Experimental results

- NpNi2 (Fd-3m, Z = 8, powder diffraction): unit cell volume (measured) 358 Å³
- Mn3AuN (Pm-3m, 5 atoms per cell, 295 K): unit cell volume (measured) 65 Å³
- ZrTc2 (MgZn2 type (C14), P63/mmc, 12 atoms per cell): unit cell volume (measured) 204 Å³
- VIr (P4/mmm, 2 atoms per cell, diffraction): unit cell volume (measured) 28 Å³
- CsN3 (I4/mcm, Z = 4, diffraction): unit cell volume (measured) 346 Å³
- NdCrO3 (Pnma, Z = 4, polycrystal, 295 K, powder X-ray diffraction): unit cell volume (measured) 229 Å³
- NiCr2O4 (spinel, Fd-3m, 56 atoms per cell, polycrystal, 298 K, x-ray diffraction): unit cell volume (measured) 575 Å³
- NdZn (Pm-3m, Z = 1, diffraction): unit cell volume (measured) 49 Å³
- Sr2FeBrO3 (P4/nmm, 14 atoms per cell, diffraction): unit cell volume (measured) 234 Å³
- LaCoO3 (R-3c, hexagonal axes, 30 atoms per cell, 293 K, powder X-ray diffraction): unit cell volume (measured) 336 Å³
- KYS2 (NaFeO2 type, R-3m, hexagonal axes, Z = 3): unit cell volume (measured) 306 Å³
- Ca2PN3 (Cmce, 48 atoms per cell, powder X-ray diffraction): unit cell volume (measured) 605 Å³